Simulation summary

SrMn(PO4)2 in P-3 | r2SCAN+U | Curie transition temperature 3.4 K | TMF 7.1 K | paramagnetic Curie temperature θp 7.1 K | energy span of the magnon dispersion 1.8 meV
CrSbSe3 in P21/m | r2SCAN+rVV10 | Curie transition temperature 187 K | TMF 411 K | paramagnetic Curie temperature θp 411 K | energy span of the magnon dispersion 101 meV; vs experiment: CrSbSe3 (Pnma): Curie temperature = 71 K (from Arrott plots of the magnetisation, on a single crystal)
Li2Ni3SbO8 in R-3 | r2SCAN+U | Curie transition temperature 27 K | TMF 33 K | paramagnetic Curie temperature θp 33 K | energy span of the magnon dispersion 30 meV | spin-wave stiffness 75 meV Å² | exchange stiffness 0.63 pJ/m
Ni4CoFeS8 in F-43m | DFT-r2SCAN | Curie transition temperature 662 K | TMF 793 K | paramagnetic Curie temperature θp 764 K | energy span of the magnon dispersion 261 meV
Cs3MnBr7 in P4/mbm | r2SCAN+U+rVV10 | Curie transition temperature 32 K | TMF 75 K | paramagnetic Curie temperature θp 75 K | energy span of the magnon dispersion 26 meV
RbTlMnBr6 in P-31c | r2SCAN+U+rVV10 | Curie transition temperature 60 K | TMF 83 K | paramagnetic Curie temperature θp 83 K | energy span of the magnon dispersion 29 meV | spin-wave stiffness 109 meV Å² | exchange stiffness 0.42 pJ/m
Mg2Mn3O8 in R-3m | r2SCAN+U | Curie transition temperature 36 K | TMF 91 K | paramagnetic Curie temperature θp 91 K | energy span of the magnon dispersion 31 meV | spin-wave stiffness 7.9 meV Å² | exchange stiffness 0.22 pJ/m
HfFeGe in P4/nmm | DFT-r2SCAN | Curie transition temperature 951 K | TMF 1720 K | paramagnetic Curie temperature θp 1720 K | energy span of the magnon dispersion 704 meV
Ba2ScRhO6 in Fm-3m | DFT-r2SCAN | Curie transition temperature 259 K | TMF 336 K | paramagnetic Curie temperature θp 336 K | energy span of the magnon dispersion 126 meV
CrPaOsO6 in P-31c | DFT-r2SCAN | Curie transition temperature 236 K | TMF 317 K | paramagnetic Curie temperature θp -266 K | energy span of the magnon dispersion 99 meV | spin-wave stiffness 860 meV Å² | exchange stiffness 3.3 pJ/m
CrGeSe3 in R-3 | r2SCAN+rVV10 | Curie transition temperature 59 K | TMF 88 K | paramagnetic Curie temperature θp 88 K | energy span of the magnon dispersion 31 meV | spin-wave stiffness 55 meV Å² | exchange stiffness 0.58 pJ/m
V2MoMn in Fm-3m | DFT-r2SCAN | Curie transition temperature 1470 K | TMF 2120 K | paramagnetic Curie temperature θp -3160 K | energy span of the magnon dispersion 1060 meV
Rb3AgMn2Cl9 in P-3m1 | DFT-r2SCAN | Curie transition temperature 331 K | TMF 419 K | paramagnetic Curie temperature θp 419 K | energy span of the magnon dispersion 72 meV
KAgCoBr4 in I-4 | r2SCAN+U+rVV10 | Curie transition temperature 0.83 K | TMF 1.5 K | paramagnetic Curie temperature θp 1.5 K | energy span of the magnon dispersion 0.92 meV | spin-wave stiffness 0.93 meV Å² | exchange stiffness 0.00 pJ/m
Cd6FeO8 in I4/mmm | r2SCAN+U | Curie transition temperature 12 K | TMF 17 K | paramagnetic Curie temperature θp 17 K | energy span of the magnon dispersion 5.6 meV | spin-wave stiffness 11 meV Å² | exchange stiffness 0.09 pJ/m
La4CuSi3 in Pmm2 | DFT-r2SCAN | Curie transition temperature 180 K | TMF 242 K | paramagnetic Curie temperature θp 135 K | energy span of the magnon dispersion 433 meV